DFT results

Ga₂Pt₄Y₃ [C2/m, No. 12]
functional: r2SCAN meta-GGA
formation energy: -1.19 eV/atom

AlCs₅H₈ [I4̄, No. 82]
functional: HSE06 hybrid DFT
calculated least direct gap: 3.53 eV
calculated band gap with spin-orbit coupling: 3.47 eV

Ag₂Br₄Na [Imma, No. 74]
functional: r²SCAN+rVV10
mean Bader charge (Na): 0.87 e
mean Bader charge (Ag): 0.60 e
mean Bader charge (Br): -0.52 e

C₉H₅N [P1̄, No. 2]
functional: HSE06 hybrid DFT
calculated least direct gap: 3.88 eV
calculated band gap with spin-orbit coupling: 3.79 eV

Bi₂O₆Te [P2₁/c, No. 14], point defect Oᵢ
functional: HSE06 hybrid DFT
transition level above valence band (+2/+1): 0.50 eV
transition level below conduction band (+2/+1): 4.41 eV
transition level above valence band (+1/0): 1.62 eV
transition level below conduction band (+1/0): 3.29 eV
transition level above valence band (0/-2): 2.59 eV
transition level below conduction band (0/-2): 2.33 eV

cubic cadmium telluride (100)/tetragonal HgCdTe₂(001) [zincblende (100)] junction
functional: r²SCAN+rVV10 with HSE06 band edges
remark: not checked against measurements
valence offset (film less substrate): -0.23 eV
conduction offset (film less substrate): 0.63 eV

Mg₄PtRh [Cmmm, No. 65]
functional: r2SCAN meta-GGA
density of states within about 0.2 eV of the Fermi level: 0.261 states/eV per atom

CNbTi [P3m1, No. 156], superlattice with 1/1 periodicity
functional: HSE06 hybrid DFT
volume: 13.3 Å³/atom

CdI2-type S₂Si [P3̄m1, No. 164], +2.25% [0001]/[11̄00] shear strain
functional: PET-MAD-S 1.6+D3(BJ) (machine-learned potential)
energy relative to the unstrained cell: 0.327 meV/atom
shear stress: 0.216 GPa

BBrN₂Sr₂ [R3̄m, No. 166], absolute temperature 600 K
functional: r2SCAN meta-GGA
cubic forces at classical thermal displacements percent of harmonic: 25

melt-quenched amorphous 88.9HfO₂·11.1La₂O₃
functional: r²SCAN+rVV10
remark: a learned potential made the glass; this method failed its lab check; its conductivities tend to be low
Allen-Feldman thermal conductivity (100 K): 0.410 W/(m K)
Allen-Feldman thermal conductivity (150 K): 0.556 W/(m K)
Allen-Feldman thermal conductivity (200 K): 0.664 W/(m K)
Allen-Feldman thermal conductivity (250 K): 0.741 W/(m K)
Allen-Feldman thermal conductivity (400 K): 0.863 W/(m K)
Allen-Feldman thermal conductivity (500 K): 0.900 W/(m K)

Ge₄La₂MnPt₃ [P4̄m2, No. 115]
functional: r2SCAN meta-GGA
resistivity times mean free path along worst axis: 177 ×10⁻¹⁶ Ω m²

FeTeO3F [P21/c], (001) surface, 6.2 Å film
functional: HSE12s
remark: not the ground state
surface electron affinity: 3.31 eV

Co₃Zr [Pm3̄m, No. 221], using the ZrIr₃ cell parameters
functional: DFT (PBEsol)
density of states within about 0.2 eV of the Fermi level: 1.379 states/eV per atom
mean Fermi velocity: 2.066 10⁵ m/s
spin polarisation near the Fermi level: -92.14 %
shear modulus (Hill average): 37.54 GPa
Young's modulus (Hill average): 95.70 GPa
elastic constant C11: 102.4 GPa

Ni₅O₈ [Imm2, No. 44]
functional: r²SCAN+U
bulk over shear modulus: 2.80
longitudinal sound speed: 6.46 km/s
transverse sound speed: 3.18 km/s
mean sound speed: 3.57 km/s
Debye temperature: 492 K
minimum lattice thermal conductivity: 1.5 W/(m K)

Ba₃CeHf₂O₉ [P3̄m1, No. 164]
functional: r2SCAN meta-GGA
energy above hull: 20 meV/atom
cohesive energy: 6.78 eV/atom
density: 7.51 g/cm³
formation energy with spin-orbit coupling: -3.558 eV/atom

MoPd₃ [I4/mmm, No. 139]
functional: r2SCAN meta-GGA
remark: without LO-TO splitting
highest zone-center phonon: 221 cm-1

Ga₂O₄V [Imma, No. 74], (011)-oriented surface, half a layer of Ga termination above Ga and O
functional: r2SCAN meta-GGA
moment within spheres of topmost atoms (V): 1.42 μB

melt-quenched amorphous 58.4Al₂O₃·18.6Ta₂O₅·23HfO₂
functional: r²SCAN+rVV10
remark: a learned potential made the glass
mean Born charge (Al): 3.00 e
mean Born charge (Hf): 4.70 e
mean Born charge (O): -2.08 e
mean Born charge (Ta): 5.30 e

NbScSi [Pnma, No. 62]
functional: r2SCAN meta-GGA
formation energy: -0.64 eV/atom

Bi₂I₂SeTe [Pm, No. 6]
functional: r²SCAN shifted to the HSE06 gap + SOC
refractive index at 589 nm (along b): 3.74
refractive index at 589 nm (at 20° from c): 3.77
refractive index at 589 nm (at 21° from a): 3.90

CdNpTiO6 [P-31c]
functional: r²SCAN+U
mean Bader basin volume (Cd): 14.8 Å³
mean Bader basin volume (Np): 14.1 Å³
mean Bader basin volume (Ti): 6.9 Å³
mean Bader basin volume (O): 13.6 Å³

In₃La₃NiPt₂ [P6̄2m, No. 189]
functional: r2SCAN meta-GGA
shear modulus: 30.9 GPa
Young's modulus: 82.9 GPa
Poisson ratio: 0.34
density: 9.50 g/cm³
hydrostatic bulk modulus: 85.9 GPa
universal anisotropy index: 0.89

Al₂Au₂BaCa [P3̄m1, No. 164]
functional: r2SCAN meta-GGA
states at the Fermi level: 0.66 per eV per atom

Mn4InC2As [P-6m2]
functional: r2SCAN meta-GGA
field gradient Vzz (In): -14.1 ×10²¹ V/m²
field gradient's asymmetry (In): 0.00
quadrupole coupling size (In): 262 MHz
highest NQR line (In): 43.7 MHz
field gradient Vzz (C): 0.53 ×10²¹ V/m²
field gradient's asymmetry (C): 0.00

chalcopyrite AgGaS₂ [I4̄2d, No. 122]
functional: revPBE
volume: 22.8 Å³/atom
experiment: volume = 21.15 Å³/atom (diffraction)

KGeTaS5 [P-1]
functional: HSE06 hybrid DFT
calculated band gap: 1.67 eV

MnSnF4 [C2/c]
functional: r²SCAN+U
elastic constant (C44): 24.6 GPa
elastic constant (C55): 25.9 GPa
elastic constant (C66): 21.6 GPa
elastic constant (C15): -0.1 GPa
elastic constant (C25): -1.7 GPa
elastic constant (C35): -6.4 GPa

BaCdIn₃ [I4̄m2, No. 119], -2% axial strain in the [100] direction
functional: DFT (PBEsol)
lowest optical phonon at the zone centre (negative if imaginary): 31.07 cm⁻¹

TaRu5 [P-62m]
functional: r2SCAN meta-GGA
states at the Fermi level per eV per atom of its element (Ta 5d): 0.68
states at the Fermi level per eV per atom of its element (Ru 4d): 1.03

AgInLiSc [F4̄3m, No. 216]
functional: r2SCAN meta-GGA
calculated band gap: 0.00 eV

BiSb₂Sn₄ [R3̄m, No. 166]
functional: r²SCAN+rVV10
shear modulus: 28.3 GPa
Young's modulus: 71.1 GPa
Poisson ratio: 0.25
density: 7.43 g/cm³
hydrostatic bulk modulus: 48.1 GPa
universal anisotropy index: 1.1